First-principles data

DFT-PBEsol gives NaAgS (space group Cmme) a static permittivity of 6.5. r²SCAN and r²SCAN+rVV10 predicts that In5P3S3 (space group Pmm2) has a static permittivity of 11.6. DFT-PBEsol predicts that AlGe3C3N (space group Pm) has a static permittivity of 11.0. DFT (r2SCAN) predicts that PbBi2Nb2O9 (space group Cmc21) has a static permittivity of 84.6. When it is measured, the static permittivity is 170 (orthorhombic, ceramic, 298 K, approximate). DFT-PBEsol gives HgMg3S2Se2 (space group Pmm2) a static permittivity of 9.7. r²SCANh predicts that InAl3N4 (space group Cm) has a static permittivity of 8.9. DFT (r2SCAN) predicts that BaHfGeO5 (space group C2/c) has a static permittivity of 16.7. DFT (r2SCAN) predicts that K2BaSrSb2 (space group P-4m2) has a static permittivity of 9.0. r²SCAN+U and HSE06 gives BaNiCr2O8 (space group R-3) a static permittivity of 8.7. DFT (r2SCAN) gives MgGaF5 (space group C222_1) a static permittivity of 6.1. DFT-PBEsol predicts that AgZnAsSe4 (space group I-4) (remark: doubtful) has a static permittivity of 17.0. DFT-PBEsol predicts that Cs2CaCd2S4 (space group C2/m) (-1.2% uniaxial strain along [100]) has a static permittivity of 11.2. DFT (r2SCAN) predicts that YRhF6 (space group R-3) has a static permittivity of 5.7. DFT-PBEsol gives La2Al2SeS3 (space group Pm) (remark: doubtful) a static permittivity of 29.4. DFT (r2SCAN) gives MgGa2HfO6 (space group R3) (-1.2% uniaxial strain along [11-20]) a static permittivity of 14.9. DFT-PBEsol predicts that MgSiPAs (space group I2_12_12_1) (remark: doubtful) has a static permittivity of 12.0. DFT-PBEsol predicts that Mg5CdS3Se3 (space group Pmm2) has a static permittivity of 20.4. DFT (r2SCAN) predicts that RbLi2BiBrCl5 (space group P1) has a static permittivity of 9.6. DFT (r2SCAN) gives Ca2ZnN2 (space group I4/mmm) a static permittivity of 14.0. r²SCAN and r²SCAN+rVV10 gives InGaAlSb3 (space group Imm2) a static permittivity of 14.8. DFT-PBEsol gives InAlWO6 (space group P-31c) (+3% biaxial strain in the (0001) plane, other dimensions held) a static permittivity of 31.3. r²SCAN+U and HSE06 predicts that Sr2FeTaO6 (space group P21/c) has a static permittivity of 37.9. DFT-PBEsol gives AcInS2 (space group P2_1/m) a static permittivity of 27.2. r²SCAN+U and HSE06 gives AgMnO2 (space group C2/m) a static permittivity of 9.9. PBE0 gives Ca2GeO4 (space group Pnma) a static permittivity of 7.8. DFT (r2SCAN) gives Y2Ti2O7 (space group P2_1) a static permittivity of 28.9. DFT-PBEsol predicts that NaYSeTe (space group I2_12_12_1) (remark: doubtful: it relaxed to a cell whose proportions differ from the given one's by over 8%) has a static permittivity of 13.3. r²SCAN+rVV10 and PBEsol+U gives SrCaMnTe3 (space group Cmcm) a static permittivity of 12.8. DFT-PBEsol predicts that Zn2SSe (space group I-42d) has a static permittivity of 9.7. N12 predicts that cubic diamond (C) (+3.38% shear strain between [001] and [110]) has a static permittivity of 6.5. When unstrained C (Fd-3m) is measured, the static permittivity is 5.7 (roughly). DFT-PBEsol predicts that MgAs2 (space group Pna2_1) has a static permittivity of 11.2. DFT (r2SCAN) predicts that Y2ScAu3O6 (space group C2/m) has a static permittivity of 12.2.